Compound & Symmetry & System & measured & Theory & Remark & Result \\
\hline
ordered Mg0.25Cd0.75S & P-43m & vanadium replacing Mg & - & r2SCAN+rVV10 with HSE06 band edges & - & (+2/+1) level relative to the valence band maximum 0.31 eV; (+2/+1) level's depth below the conduction band minimum 2.38 eV; (+1/0) level relative to the valence band maximum 2.14 eV; donor ionization energy (+1/0) 0.56 eV \\
Ir2Co5 & R-3m & +0.75% biaxial strain in the (0001) plane & - & PBEsol+DMFT & - & largest paramagnetic-state d-shell local moment at long times 0.847 Bohr magnetons; largest unscreened (instantaneous) d-shell local moment 1.648 Bohr magnetons; mass enhancement m*/m 2.023 \\
B2SO6 & Ibam & at 600 K & - & r²SCAN & - & phonon frequency at 50% of cumulative κ_lat (grain size 100 nm) 153 cm-1; phonon frequency at 90% of cumulative κ_lat (grain size 100 nm) 624 cm-1 \\
LiDy2Si2 & P4/mbm & - & - & GGA-PBEsol & - & ΔEf -0.68 eV per atom \\
KHfS2F & P21/m & Cl_S center, site 2e at 0.66 0.25 0.37, in the growth that favours it most & - & r2SCAN with HSE06 band edges & - & defect formation energy E^f for a mid-gap Fermi level -0.50 eV \\
La2NiRhSi4 & Amm2 & - & - & r²SCAN & - & NN Ni–Si separation 2.36 Å; NN Rh–Si separation 2.36 Å; dNN(Si–Si) 2.42 Å; NN La–Si separation 3.16 Å \\
BaWN3 & C2/m & (110) surface, 14.9 Å film & - & mBEEF & - & surface EA 1.30 eV \\
ZrPtH & P4/nmm & - & - & r²SCAN & - & unscreened plasma frequency 5.01 eV; rms electron group velocity at EF 6.51 ×10⁵ m/s; bulk resistivity × electron mean free path 13.3 ×10⁻¹⁶ Ω m²; plasma frequency along the direction where it is lowest 4.40 eV; maximum Drude plasma frequency 5.29 eV; resistivity × MFP along the best axis 12.4 ×10⁻¹⁶ Ω m² \\
Co2Ga2Se5 & P-3m1 & - & - & r2SCAN+rVV10 & - & ΔEf -0.46 eV per atom \\
an amorphous solid of 77.6% SiO2, 22.4% Na2O by moles & - & - & - & r2SCAN+rVV10 & a learned potential made the glass; this method failed its lab check; its conductivities tend to be low & kAF (T = 600 K) 0.962 W m⁻¹ K⁻¹ \\
BeZnGe2As4 & I-4 & - & - & r²SCAN & - & largest component of the Pockels tensor 2.57 pm/V; largest product of the cubed refractive index and the Pockels coefficient 109 pm/V; largest n³r divided by the dielectric constant along the field 8.08 pm/V \\
Rb2In2(Te4O10)(TeO3)2 & P-1 & - & volume 17.27 Å³/atom (298 K, diffraction) & revTPSS & - & mean atomic volume 17.9 Å³/atom \\
Pt2Cu13 & P-1 & (100) slab, 10.6 Å film & - & rev-vdW-DF2 & doubtful: it includes the strain energy of another functional's geometry & E_surf 1.81 J/m^2 \\
a-SiO2/largely crystalline HfO2 stack with a dipole layer of 75% Yb/25% Be oxide & - & - & - & r²SCAN & a learned potential made the glass & Vth change -0.310 V; change in thickness on adding the layer 2.126 Å; relative energy per cation (crystalline oxide = 0) 0.212 eV \\
BiNi2Te2 & R-3m & - & - & r2SCAN+rVV10 & - & unscreened free-carrier plasma energy ħω_p 5.73 eV; smallest principal value of unscreened ħω_p 4.43 eV; lowest plasmon energy 17.51 eV; plasmonic quality factor −ε1/ε2 at 633 nm 0.29; solar absorptivity of the opaque material 31 %; VLT (10 nm film) 25 % \\
V2Pd5Pt5 & C2/m & - & - & r²SCAN & - & NN V–Pt separation 2.67 Å; dNN(Pt–Pt) 2.68 Å; NN Pd–Pt separation 2.71 Å; NN V–Pd separation 2.71 Å \\
PtSeS on WSSe & - & - & - & r2SCAN+rVV10 & - & binding energy between the layers 16.45 meV/Å²; interlayer distance 3.434 Å; interface dipole Δ 0.161 eV \\
RbBiS2 & R-3m & - & - & r2SCAN+rVV10 & - & highest phonon frequency ω_max 269 cm-1; highest LO phonon frequency at Γ 269 cm-1; phonon band centre 132 cm-1; θD (from mean phonon frequency) 254 K; largest gap in the phonon spectrum 0 cm-1; zero-point energy (ZPE) 24.6 meV/atom \\
ordered AgAlTe1.5Se0.5 & C2 & Te_Se center, in the growth that favours it most & - & r2SCAN+rVV10 with HSE06 band edges & - & defect formation energy ΔHD,q (q = 0, EF = EV) -0.05 eV \\
Sr6N2Te3 & I4/mmm & holes in the valence band & - & HSE06 + spin-orbit coupling & - & thermopower S with 1e+18 carriers/cm³ at 900 K 765 μV/K; thermopower S with 1e+19 carriers/cm³ at 900 K 568 μV/K; thermopower S with 1e+20 carriers/cm³ at 900 K 371 μV/K; thermopower S with 1e+21 carriers/cm³ at 900 K 188 μV/K \\
NiMnSb (110)/Fe (110), lattice match 2 & - & - & - & r2SCAN+rVV10 & - & work per unit area to separate the interface into two free surfaces 3.80 J/m^2; minimum interfacial distance 2.45 Å; work function difference (NiMnSb minus Fe) -0.474 eV \\
Sm2NiMnO6 & P21/c & at 600 K & - & r2SCAN+U & - & lattice thermal conductivity κL of an individual 100 nm crystallite along the a axis 2.6 W m⁻¹ K⁻¹; phonon thermal conductivity in the b direction inside one 100 nm grain 2.4 W m⁻¹ K⁻¹; single-grain lattice thermal conductivity κl (c axis, 100 nm grain) 2.8 W m⁻¹ K⁻¹ \\
TiNiGa & P-62m & - & - & r²SCAN & - & theoretical bandgap 0.00 eV \\
hexagonal GaTe & P63/mmc & (0001) surface & GaTe (C2/m): surface ionisation energy 4.95 eV & r2SCAN+rVV10 & - & surface IP 5.15 eV \\
PbMgSnS3 & Imm2 & - & - & AM05 & - & lowest Γ-point phonon frequency excluding acoustic modes (imaginary reported as negative) -38.72 cm-1 \\
Tl2PdF3I & Amm2 & - & - & r²SCAN & doubtful & conduction-band effective mass 0.84 mₑ \\
Sc2ZnGa & Fm-3m & (110) slab, 9.3 Å film & - & r²SCAN & - & theoretical bandgap 0.00 eV \\
MgTaGe & - & (001) film, about 14 Å thick (on the ordered crystal's own axes), with Al for the outermost Mg & - & r²SCAN & - & D(E) averaged from about 0.2 eV below to about 0.2 eV above EF 0.429 states/eV per atom \\
Mg2Pt & I4/mcm & (101) slab & - & r²SCAN & - & E_surf 1.21 J/m^2 \\
Li2HgCl4 & I-42m & - & - & r2SCAN+rVV10 & - & net spin moment 0.00 Bohr magnetons per atom \\
TiMo3S6Te2 & P1 & - & - & rVV10 & doubtful: it relaxed to a cell whose proportions differ from the given one's by over 8% & D(E) averaged from about 0.4 eV below to about 0.4 eV above EF 0.407 states/eV per atom \\
benitoite-type BaSi4O9 & - & - & - & r²SCAN & signs depend on the cell's orientation & NLO coefficient d22 0.34 pm/V \\